When Ca₃Pt₄Al₄ (I-43m, #217) is calculated with r2SCAN, the EFG tensor eigenvalue Vzz for Ca is -3.13 ×10²¹ V/m², the EFG asymmetry parameter η at the Ca site is 0.00, the magnitude of the Ca quadrupole coupling constant is 3.09 MHz, the maximum calcium nuclear quadrupole resonance (NQR) frequency is 0.662 MHz, the EFG tensor eigenvalue Vzz for Al is -0.33 ×10²¹ V/m² and the EFG asymmetry parameter η at the Al site is 0.00.
We ran HSE06 on PbIn₂S₄ (Pnma, #62) and found that its calculated direct gap Eg^dir is 2.43 eV and its calculated Eg (with SOC) is 2.00 eV.
When an O-for-As substitution (O_As) in CdGa₄As₄Se (R3m, #160) (Wyckoff site 3a, (x, y, z) = (0, 0, 0.05), atomic chemical potentials minimizing the defect formation energy) is calculated with r2SCAN with HSE06 band edges, the midgap formation energy is 2.01 eV.
We ran RPA@r2SCAN on LiMoOsAl (F-43m, #216) and found that its heat of formation is -0.27 eV/atom.
When SrCaN (P3m1) is calculated with r2SCAN+rVV10, the atomic volume is 26.4 A^3/atom.
When a neutral Ag vacancy in Mo5Ag2 (I4/mmm) (35-atom cell) is calculated with r2SCAN+D3(BJ)+SOC, the DOS within ~0.4 eV of EF is 0.682 states/eV per atom.
When a Pm-3m KMgF₃(110)/Fd-3m La₂Hf₂O₇(110) junction is calculated with r2SCAN+rVV10, the work of separation per unit area is 0.734 J/m2, the shortest interatomic distance across the interface is 2.10 Å and the dipole potential step across the interface is 0.542 eV.
When NiAs-type MgS is calculated with PBEsol, the vt (polycrystal) is 4.159 km s⁻¹ and the ΘD (elastic) is 530.1 K.
When RhPt₂Ge₄ (R-3m, #166) is calculated with r2SCAN, the resistivity–mean free path product along the worst axis is 20.2 ×10⁻¹⁶ Ω m².
When In migration by the interstitial mechanism in GeO2 (P3121) (α-quartz, charge +3) is calculated with HSE06, the [0 0 1] migration barrier is 0.42 eV.
When Ca2SiO4 (Pnma) is measured, the volume is 13.72 Å³/atom (diffraction). We ran r2SCAN on γ-Ca2SiO4 (Pnma) and found that its atomic volume is 13.7 A^3/atom.
We ran r2SCAN+rVV10 on a Tl-for-In substitution (Tl_In) in In₂CuMnS₄ (I-42m, #121) (1 out of 8) and found that its largest single-site spin moment (m_max) is 4.239 Bohr magnetons.
We ran SevenNet-0 (machine-learned potential) on CdIn₂SnO₆ (R3, #146) and found that its atomic volume is 13.4 A^3/atom.
We ran LDA on Ga₃BN₄ (P-43m, #215) and found that its atomic volume is 9.6 A^3/atom.
We ran HSE06 on AgLi4NBr2 (R-3m) and found that its lowest optical-branch frequency at the BZ center (negative for an imaginary mode) is 49.79 cm-1.
When WSi₂(110)/Si(001) interface with Ga substituted for Si (impurity sheet density 1.12×10¹⁴ cm⁻²) is calculated with r2SCAN (remark: an idealized interface; this method failed its lab check), the dopant energy on the Si sublattice deep inside WSi₂, relative to the primary interface site is 0.83 eV.
We ran r2SCAN+rVV10 on ZrCl₄ (P2/c, #13) and found that its electron density-of-states effective mass is 6.9 m_0, its conduction-band effective DOS at room temperature is 4.5e+20 cm⁻³, its energy separation to the next conduction band is 0.00 eV, its hole mass is 2.6 m_0, its hole DOS effective mass is 5.3 m_0 and its 300 K effective density of valence-band states NV is 3.1e+20 cm⁻³.
When C15 YFe2 (Fd-3m) is calculated with r2SCAN, the heat of formation is 0.04 eV/atom.
When the (010) surface of In₂AlP₃ (Cmc2₁, #36) (10.5 Å thick film) is calculated with r2SCAN, the E_vac − E_VBM is 5.29 eV.
When Ba2In2SnN4 (C2/m) is calculated with r2SCAN, the maximum local magnetic moment is 0.24 Bohr magnetons, the magnetic polarization J is 0.00 T and the abs(P(EF)) is 0.00 %.
When HgSbO₂I (P2₁/m, #11) is calculated with PBEsol, the heat of formation is -0.87 eV/atom.
We ran r2SCAN on Sr₂PdPtN (P4/mmm, #123) and found that its interband imaginary permittivity ε″ at 3 eV is 8.2 and its interband imaginary permittivity ε″ at 5 eV is 3.1.
We ran r2SCAN on BaIn2O4 (Fd-3m) and found that its average partial charge on barium by Bader partitioning is 1.53 e, its average partial charge on indium by Bader partitioning is 1.90 e and its average partial charge on oxygen by Bader partitioning is -1.34 e.
When NbVW (P4/nmm, #129) is calculated with r2SCAN, the density of states at the Fermi energy including spin-orbit interaction is 1.08 per eV per atom and the atomisation energy per atom including spin-orbit effects is 6.19 eV/atom.
We ran r2SCAN on the (110) surface of stannite CuZn2GaSe4 (I-42m) (ending in Zn2Se2 over CuGaSe2, from the bulk band edges) and found that its E_vac − E_VBM is 5.36 eV.
When melt-quenched amorphous Y19.7La15.4Nb3.5O61.4 is calculated with r2SCAN+rVV10 (remark: a learned potential made the glass), the volumetric mass density is 5.632 g/cm3, the E-modulus is 89.276 GPa, the average cation coordination number is 6.333, the average bond length is 2.336 Å and the energy of formation ΔEf is -3.670 eV/atom.
When SbAsTe₂Se (Pnma, #62) is calculated with r2SCAN+rVV10, the ρ_calc is 5.88 g/cm3, the E_hull (compound itself excluded from the hull) is 17 meV/atom and the cohesive energy is 2.82 eV/atom.
We ran r2SCAN+rVV10 on C2H7NO3S (P21/c) and found that its conduction-band effective mass is 1.20 m_0.
When Sc₅Co₄Ga (P4/mmm, #123) is calculated with r2SCAN, the bulk elastic modulus is 95 GPa.
We ran r2SCAN on HfInN₂ (P4/nmm, #129) (superlattice with a 2 + 2 repeat) and found that its atomic volume is 12.2 A^3/atom.
When La₂Pd₂GeAs (P-6m2, #187) is calculated with PBEsol, the heat of formation is -1.10 eV/atom.
When La₂Ni₃RuSb₄ (P-4m2, #115) is calculated with r2SCAN, the density of states at the Fermi energy including spin-orbit interaction is 0.46 per eV per atom.